Calculated properties

r2SCAN meta-GGA run on SrCaU2O8 (No. 166) finished: calculated electronic band gap = 2.4 eV
HSE06 hybrid DFT run on LaYS3 (Pnma) finished: calculated electronic band gap = 1.6 eV [measured: LaYS3 (P21/m): band gap = 2.0 eV (at an unstated temperature)]
r2SCAN meta-GGA run on Ni6BP2 (P-62m) finished: calculated electronic band gap = 0.0 eV
r2SCAN meta-GGA run on BaLa5Hf12N18 (No. 12) finished: calculated electronic band gap = 0.0 eV
r2SCAN meta-GGA run on CaCrOTe2 (C2/m) finished: calculated electronic band gap = 0.0 eV
MS0 run on Sn2TeSe4S2 (No. 5) finished: calculated electronic band gap = 0.7 eV
LAK run on GeHfO3 (No. 99) finished: calculated electronic band gap = 1.9 eV
DFT (PBEsol) run on WAs (No. 62), +3% equibiaxial strain in (001) finished: calculated electronic band gap = 0.0 eV
GW (G0W0@r2SCAN) run on Ca4BiPO (No. 107) finished: calculated electronic band gap = 2.3 eV
HSE06 hybrid DFT run on Cs3La2CeTe6 (No. 12) finished: calculated electronic band gap = 2.2 eV
HSE06 hybrid DFT run on BaCrSb (No. 129) finished: calculated electronic band gap = 0.1 eV
HSE06 hybrid DFT run on HgGeSb2 (No. 122) finished: calculated electronic band gap = 0.0 eV